Computed values

As measured, Sb2(SO4)3 (P21/c) has a formation enthalpy of -574.2 kcal/mol (298 K). Calculations on antimonous sulfate (No. 148) with r2SCAN yield an energy above hull (E_hull) of 21 meV/atom, a cohesive energy of 4.19 eV atom⁻¹, a crystallographic density D_x of 3.30 g/cm^3 and a formation enthalpy with spin-orbit coupling of -1.356 eV atom⁻¹.
Calculations on Bi(BF4)3 (No. 176) with r2SCAN yield an energy above hull (E_hull) of 0.0 meV/atom, a cohesive energy of 4.90 eV atom⁻¹, a crystallographic density D_x of 3.91 g/cm^3 and a formation enthalpy with spin-orbit coupling of -2.892 eV atom⁻¹.
With r2SCAN+U, we obtain for K3Ce(PO4)2 (No. 11) an energy above hull (E_hull) of 0.0 meV/atom and a crystallographic density D_x of 3.66 g/cm^3.
When RuSb2 (Pnnm) is measured, the density is 9.18 g/cm³ (loellingite, 298 K) and the formation enthalpy is -50.4 kJ/mol, or -0.174 eV per atom (by direct synthesis calorimetry). Calculations on marcasite-type ruthenium diantimonide with r2SCAN yield an energy above hull (E_hull) of 0.0 meV/atom, a cohesive energy of 4.08 eV atom⁻¹, a crystallographic density D_x of 8.87 g/cm^3 and a formation enthalpy with spin-orbit coupling of -0.283 eV atom⁻¹.
With r2SCAN, we obtain for La(CN2)F (No. 11) an energy above hull (E_hull) of 0.0 meV/atom, a cohesive energy of 6.29 eV atom⁻¹ and a crystallographic density D_x of 4.88 g/cm^3.
With r2SCAN, we obtain for Sr5Au2O8 (No. 139) an energy above hull (E_hull) of 0.0 meV/atom, a cohesive energy of 4.77 eV atom⁻¹, a crystallographic density D_x of 7.07 g/cm^3 and a formation enthalpy with spin-orbit coupling of -2.213 eV atom⁻¹.
Calculations on FrNa2SbS4 (No. 121) with r2SCAN+rVV10 yield an energy above hull (E_hull) of 12 meV/atom, a crystallographic density D_x of 3.59 g/cm^3 and a formation enthalpy with spin-orbit coupling of -0.976 eV atom⁻¹.
With r2SCAN+rVV10, we obtain for BaAs3 (P21/c) an energy above hull (E_hull) of 27 meV/atom, a cohesive energy of 3.62 eV atom⁻¹ and a crystallographic density D_x of 5.28 g/cm^3.
Calculations on Sn(AsO4)(OH) (No. 2) with r2SCAN yield an energy above hull (E_hull) of 0.0 meV/atom, a cohesive energy of 4.31 eV atom⁻¹, a crystallographic density D_x of 4.57 g/cm^3 and a formation enthalpy with spin-orbit coupling of -1.473 eV atom⁻¹.
With r2SCAN+U, we obtain for LiTlCoF6 (No. 102) an energy above hull (E_hull) of 25 meV/atom, a crystallographic density D_x of 5.65 g/cm^3 and a formation enthalpy with spin-orbit coupling of -2.376 eV atom⁻¹.
Calculations on Tl2TbBiS4 (No. 10) with r2SCAN+rVV10 (remark: 4f levels left out) yield an energy above hull (E_hull) of 0.0 meV/atom, a crystallographic density D_x of 7.13 g/cm^3 and a formation enthalpy with spin-orbit coupling of -1.050 eV atom⁻¹.
Calculations on K3AgS2 (No. 167) with r2SCAN+rVV10 yield an energy above hull (E_hull) of 0.0 meV/atom, a cohesive energy of 3.06 eV atom⁻¹ and a crystallographic density D_x of 2.58 g/cm^3.
Calculations on TlMn2Cl5 (No. 63) with r2SCAN+U+rVV10 yield an energy above hull (E_hull) of 36 meV/atom, a crystallographic density D_x of 4.22 g/cm^3 and a formation enthalpy with spin-orbit coupling of -1.478 eV atom⁻¹.
With r2SCAN, we obtain for PdRhF6 (No. 148) an energy above hull (E_hull) of 14 meV/atom, a cohesive energy of 3.49 eV atom⁻¹ and a crystallographic density D_x of 5.48 g/cm^3.
With r2SCAN, we obtain for Sr2RhTeO6 (No. 12) an energy above hull (E_hull) of 87 meV/atom, a cohesive energy of 4.78 eV atom⁻¹, a crystallographic density D_x of 6.04 g/cm^3 and a formation enthalpy with spin-orbit coupling of -1.938 eV atom⁻¹.
With r2SCAN, we obtain for AgScCr2O8·2H2O (No. 2) an energy above hull (E_hull) of 0.0 meV/atom, a cohesive energy of 4.58 eV atom⁻¹ and a crystallographic density D_x of 3.49 g/cm^3.